We ran HSE on SnNb₂O₆ [#160] and found that its calculated direct band gap is 3.17 eV, its calculated band gap with SOC is 3.13 eV and its calculated Eg^dir (with SOC) is 3.15 eV. When SnNb2O6 (C2/c) is measured, the band gap is 2.4 eV.
We ran optB86b-vdW on BaPtSi₃ [#107] and found that its electronic density of states near the Fermi level (within about 0.4 eV) is 0.337 states/eV per atom.
When In4Sn [C2/m] (-1.5% biaxial strain in the (001) plane) is calculated with AM05, the electronic density of states near the Fermi level (within about 0.2 eV) is 0.432 states/eV per atom and the average in-plane stress (σxx + σyy)/2 (tensile > 0) is -1.463 GPa.
We ran r²SCAN on CaPdNi₃B [#191] and found that its a-axis lattice constant is 5.072 Å and its length of lattice vector c is 7.037 Å.
When Zr₃Ni₄Al₂ [#12] is calculated with r²SCAN, the imaginary part of the dielectric constant due to interband transitions at 0.5 eV is 80, the imaginary part of the dielectric constant due to interband transitions at 0.75 eV is 58, the imaginary part of the dielectric constant due to interband transitions at 1 eV is 38, the imaginary part of the dielectric constant due to interband transitions at 1.25 eV is 31, the imaginary part of the dielectric constant due to interband transitions at 1.5 eV is 27 and the imaginary part of the dielectric constant due to interband transitions at 2 eV is 19.
We ran r²SCAN on K₄ScPu₃O₈ [#166] and found that its magnetic moment at the Pu site is 4.36 μ_B.
When a Co dopant on an In site in ZB InP (in the growth that favours it most) is calculated with r2SCAN+rVV10 with HSE06 band edges (remark: further charges may be stable), the formation energy at the VBM for charge state +2 is 2.17 eV, the formation energy at the VBM for charge state 0 is 2.23 eV, the formation energy at the VBM for charge state -1 is 2.43 eV and the formation energy at the VBM for charge state -2 is 4.19 eV.
When CaPtZn₃ [#63] is calculated with r²SCAN, the density of states at the Fermi level with spin-orbit coupling is 0.35 per eV per atom and the cohesive energy with SOC is 2.84 eV atom⁻¹.
We ran r²SCAN on W₇MoSe₁₆ [#187] and found that its average electronic permittivity εel is 11.90, its mean static relative permittivity εs is 12.0, its mean polar phonon frequency is 33 meV and its mean phonon frequency is 24 meV.
We ran optB86b-vdW on the (10-10) surface of TiWP2 [P-3m1] (11.0 Å film) and found that its E_vac − EF is 4.80 eV.
When electrons in the conduction band of Ca₃TeS₂ [#164] is calculated with r2SCAN + SOC, the thermoelectric power at 600 K and a carrier density of 1e+18 cm⁻³ is -589 uV/K, the thermoelectric power at 600 K and a carrier density of 1e+19 cm⁻³ is -392 uV/K, the thermoelectric power at 600 K and a carrier density of 1e+20 cm⁻³ is -202 uV/K and the thermoelectric power at 600 K and a carrier density of 1e+21 cm⁻³ is -62 uV/K.
We ran r²SCAN on CsSrGaF6 [P312] and found that its electric field gradient Vzz at Cs is -5.59 ×10²¹ V/m², its η of the EFG at Cs is 0.00, its modulus of the cesium nuclear quadrupole coupling e²Qq/h is 0.463 MHz, its highest pure quadrupole resonance frequency of cesium is 0.099 MHz, its electric field gradient Vzz at Sr is 9.37 ×10²¹ V/m² and its η of the EFG at Sr is 0.00.
We ran r2SCAN+rVV10 on Fm-3m KF(100) on F-43m AlAs(110), fit 2 and found that its W_sep is 0.359 J m-2, its closest atomic contact across the interface is 1.73 Å and its dipole-induced potential shift at the interface is -1.25 eV.
When the (111) YNiSb surface [#216] (terminated by Y over Ni, from the bulk band edges) is calculated with HSE, the surface electron affinity (EA) is 2.79 eV.
When CsVOBrCl₃ [#1] is calculated with HSE, the lowest Γ-point phonon frequency excluding acoustic modes (imaginary reported as negative) is 26.95 cm-1.
We ran r2SCAN+U on Ba₂CrWO₆ [#139] and found that its centroid of the Ba-projected phonon DOS is 102 cm-1, its centroid of the Cr-projected phonon DOS is 233 cm-1, its centroid of the W-projected phonon DOS is 193 cm-1 and its centroid of the O-projected phonon DOS is 399 cm-1.
We ran mBEEF on LaZnGa₂ [#123] and found that its calculated VBM–CBM gap is 0.00 eV.
We ran r²SCAN on Ga7BN8 [Cm] and found that its maximum thickness-shear electromechanical coupling coefficient k² is 1.6 %, its maximum e31,f is 0.54 C m⁻² and its maximum energy harvesting figure of merit is 3.2 GPa.
We ran r2SCAN + SOC on holes in Ba3Sc2S6 [I4/mmm] and found that its thermoelectric power at 600 K and a carrier density of 1e+18 cm⁻³ is 556 uV/K, its thermoelectric power at 600 K and a carrier density of 1e+19 cm⁻³ is 358 uV/K, its thermoelectric power at 600 K and a carrier density of 1e+20 cm⁻³ is 169 uV/K and its thermoelectric power at 600 K and a carrier density of 1e+21 cm⁻³ is 57 uV/K.
We ran HSE on LiYHf₂N₄ [#63] and found that its calculated VBM–CBM gap is 1.03 eV.
We ran r2SCAN+U on SrBiFeTiO6 [R3] and found that its maximum phonon frequency is 773 cm-1, its highest longitudinal-optic mode frequency at the Brillouin zone centre is 773 cm-1, its phonon band center is 315 cm-1, its Debye temp. (from avg. phonon frequency) is 605 K, its largest phonon band gap is 67 cm-1 and its vibrational energy at 0 K is 58.7 meV/atom.
We ran r2SCAN with HSE06 band edges on a Ge dopant on a B site in YBS₃O₁₂ [#15] (in the growth that favours it most) and found that its ΔHf (EF = E_VBM + Eg/2) is 1.75 eV.
We ran r²SCAN on PbTeO₄ [#15] and found that its me* is 1.30 m₀.
We ran r2SCAN+rVV10 on P-3m1 TiTe2(0001) on P-3m1 Mg3Sb2(0001) and found that its closest atomic contact across the interface is 2.88 Å and its dipole-induced potential shift at the interface is 1.26 eV.
When CoNiGe₄ [#166] is calculated with r²SCAN, the minimum Co–Ge interatomic distance is 2.41 Å and the minimum Ni–Ge interatomic distance is 2.45 Å.
We ran r2SCAN-L on InGa₂Sb₃As₆ [#156] and found that its electronic density of states near the Fermi level (within about 0.4 eV) is 0.319 states/eV per atom.
We ran r²SCAN on LiCrAl₆ [#123] and found that its CIELAB lightness L* is 86, its a* coordinate in CIELAB color space is -1, its CIE b* is 1 and its chroma in the CIE L*a*b* colour space is 1.
When F-43m CdTe(110) on P21/m Y2S3(10-1) is calculated with r2SCAN+rVV10 with HSE06 band edges, the valence band offset of the film with respect to the substrate is 0.47 eV and the conduction band offset of the film with respect to the substrate is -0.58 eV.
When SrPtGe₃ [#107] (at 5 GPa) is calculated with rev-vdW-DF2, the electronic density of states near the Fermi level (within about 0.2 eV) is 0.318 states/eV per atom.
When Al₃O₃N [#62] is calculated with r²SCAN, the highest polar longitudinal optical phonon frequency is 994 cm-1.
We ran r2SCAN+rVV10 on C₁₂H₂₄Cl₄CuN₆O₈S₂ [#2] and found that its mean Bader atomic volume of nitrogen is 15.5 Å^3, its mean Bader atomic volume of hydrogen is 3.4 Å^3, its mean Bader atomic volume of copper is 10.6 Å^3, its mean Bader atomic volume of carbon is 9.3 Å^3, its mean Bader atomic volume of oxygen is 16.9 Å^3 and its mean Bader atomic volume of sulfur is 5.1 Å^3.
We ran r²SCAN on Ni₅CuZn₃ [#189] and found that its magnetic moment is 0.11 μB/atom.